DFT results

Calculations on La4Ni2Pd5 (P2/m) with r2SCAN yield a mean imaginary dielectric constant ε₂ due to interband transitions at wavelengths of 800 to 2500 nm of 28. Calculations on SrY2GeN4 (Cmcm) with r2SCAN + spin-orbit coupling yield an intrinsic a-axis thermopower at 900 K of -456 μV/K, a Sb (undoped, 900 K) of -656 μV/K and an undoped c-axis Seebeck coefficient at 900 K of -512 μV/K. With r2SCAN + spin-orbit coupling, we obtain for PRuSb (Pmn21) (remark: The undoped crystal's own electrons and holes change the coefficient by 10 μV/K or more up to 10¹⁸ per cm³ at 300 K, up to 10²⁰ at 600 K and up to 10²⁰ at 900 K, and the second set's often at heavier doping and lower temperature too. Those values hang on the gap, and on giving electrons and holes the same relaxation time. r2SCAN usually makes a gap too narrow. HSE06 gives these bands a gap of 0.61 eV) an intrinsic thermopower at 300 K of -11 μV/K, an intrinsic thermopower at 600 K of -8 μV/K and an intrinsic thermopower at 900 K of -1 μV/K. Calculations on Ag2FeO4 (Fddd) with r2SCAN+U yield a ⟨V_Bader⟩(Ag) of 15.3 Å3, a ⟨V_Bader⟩(Fe) of 9.8 Å3 and a ⟨V_Bader⟩(O) of 13.0 Å3. With r2SCAN+U, we obtain for LiBa4U3O12 (Im-3m) an unsigned on-site spin magnetic moment (U, w/ SOC) of 0.79 μ_B. Calculations on ZnMnScS4 (Imma) with r2SCAN yield a ⟨V_Bader⟩(Zn) of 13.5 Å3, a ⟨V_Bader⟩(Mn) of 10.2 Å3, a ⟨V_Bader⟩(Sc) of 9.8 Å3 and a ⟨V_Bader⟩(S) of 25.8 Å3. With r2SCAN, we obtain for YTeO4F (C2/m) an electron DOS mass mde of 0.76 m_e, a Nc at 300 K of 1.7e+19 cm^-3, a gap to the next-higher conduction band of 0.81 eV, a hole eff. mass of 13 m_e, a mdh* of 20 m_e and an effective density of states at the valence band edge at 300 K of 2.2e+21 cm^-3. With r2SCAN+rVV10, we obtain for C21H21ClO3Sn (R3) an energy separation between the two highest valence bands of 0.00 eV. Calculations on Sr(OH)I·4H2O (P-1) with r2SCAN+rVV10 yield a main component Vzz of the EFG tensor at Sr of 5.66 ×10²¹ V/m², an asymmetry parameter of the electric field gradient at Sr of 0.42, an absolute value of eQV_zz/h at the strontium nucleus of 41.7 MHz, a maximum strontium nuclear quadrupole resonance (NQR) frequency of 6.86 MHz, a main component Vzz of the EFG tensor at I of 6.48 ×10²¹ V/m² and an asymmetry parameter of the electric field gradient at I of 0.91. Calculations on B12SrY (P4/mmm) with r2SCAN yield an average net Bader charge per Sr atom of 1.51 e, an average net Bader charge per Y atom of 1.96 e and an average net Bader charge per B atom of -0.29 e. Calculations on H4N2Yb (I41/amd) with r2SCAN yield a cell volume per atom of 9.8 Å³/atom. As measured, H4N2Yb (I41/amd) has a volume of 10.04 Å³/atom (293 K, diffraction). Calculations on Al3Zr4 (P6/mmm) with r2SCAN yield a one-dimensional rms displacement of Zr atoms at 298 K of 0.066 Å and a one-dimensional rms displacement of Al atoms at 298 K of 0.075 Å. With r2SCAN, we obtain for MgPd6Zr (P4/mmm) a mean imaginary dielectric constant ε₂ due to interband transitions at wavelengths of 800 to 2500 nm of 22. Calculations on CMgY3 (Pm-3m) (+1% uniaxial strain along [110]) with AM05 yield a cell volume per atom of 24.2 Å³/atom. Calculations on Pn-3m Cu2O(110) on top of F-43m SiC(110) with r2SCAN+rVV10 yield a work of separation (WoS) of 2.68 J/m^2, a d_min (film–substrate) of 1.70 Å and an interface dipole potential step ΔV of -0.78 eV. Calculations on V5Zr (P2/m) with PBEsol+DMFT yield a largest long-lived d-shell local moment in the paramagnetic state of 0.844 μ_B, a largest instantaneous d-shell magnetic moment of 2.074 μ_B and a mass enhancement factor of 1.480. With r2SCAN+rVV10, we obtain for Cs2LiVS4 (Fddd) a shear modulus G of 7.8 GPa, a Young's modulus of elasticity of 20.4 GPa, a Poisson coefficient of 0.31, a density ρ of 3.13 g/cm3, a bulk modulus under hydrostatic loading of 17.2 GPa and a universal anisotropy factor AU of 1.6. With HSE06, we obtain for Hg3Mg3S4Se2 (P3m1) an electron effective mass of 0.15 m_e. Calculations on BaSn2 (I41/amd) with r2SCAN yield a real dielectric function ε1(633 nm) of 0.89 and an ε″(633 nm) of 8.8. With r2SCAN, we obtain for HfMg2Sc5 (I4/mmm) a Sc 3d partial density of states at the Fermi level per eV per Sc atom of 0.83 and a Hf 5d partial density of states at the Fermi level per eV per Hf atom of 1.19. With r2SCAN+rVV10 and r2SCAN, we obtain for AgAlTe2 (I-42d) an electron polaron coupling constant α of 0.207, a conduction-band polaron binding energy of 6.2 meV, a polaron-renormalized electron effective mass of 0.15 m_e, a valence-band Fröhlich constant of 0.357, a polaron binding energy Ep (holes) of 11 meV and a hole effective mass including the polaron correction of 0.38 m_e. With r2SCAN+rVV10, we obtain for LaYCl6 (R-3) a cell volume per atom of 29.3 Å³/atom. With HSE06, we obtain for Br5Ga2LiMg (Cmc21) a calculated energy band gap of 2.89 eV. Calculations on P-3m1 Ag2BaS2(0001) grown on P63mc CdSe(0001)A with r2SCAN+rVV10 with HSE06 band edges yield a VBO (Ag2BaS2 − CdSe) of -0.243 eV and a CBO (Ag2BaS2 − CdSe) of 0.286 eV. Calculations on an Al(OH)2I·2H2O(100) slab (C2/c) (a half layer of H termination above H, from the bulk band edges) with r2SCAN+rVV10 yield an E_vac − E_CBM of 1.03 eV. Calculations on P63/mmc TiSe(10-10) on P63/mmc MoSe2(0001) with r2SCAN+rVV10 yield a d_min (film–substrate) of 3.32 Å and an interface dipole potential step ΔV of -0.34 eV. With r2SCAN+rVV10, we obtain for bilayer Ta2MoS6 (remark: this method failed a lab check: work of separation) a reversible work of separation per unit interface area of 0.363 J/m^2. With r2SCAN+rVV10, we obtain for CsLiUP2S8 (R-3c) an electron DOS mass mde of 18 m_e, a Nc at 300 K of 1.9e+21 cm^-3, an energy offset of the next same-spin conduction band of 0.00 eV, a mdh* of 12 m_e, an effective density of states at the valence band edge at 300 K of 9.8e+20 cm^-3 and a separation of the two highest valence bands in the VBM spin channel of 0.00 eV. Calculations on Ag2In2SeTe3 (C2) with r2SCAN+rVV10 (remark: without LO-TO splitting) yield a highest Γ-point phonon frequency of 196 cm-1. Calculations on the (131) surface of PrCuGe2 (Cmcm) with r2SCAN+rVV10 yield a vacuum work function of 4.00 eV. Calculations on AgPd2Sc2 (C2/c) with r2SCAN yield an average net Bader charge per Sc atom of 1.59 e, an average net Bader charge per Pd atom of -1.19 e and an average net Bader charge per Ag atom of -0.80 e. Calculations on the (210) surface of ZrRhP (Pnma) (ending in P over Zr) with r2SCAN yield a vacuum work function of 3.98 eV.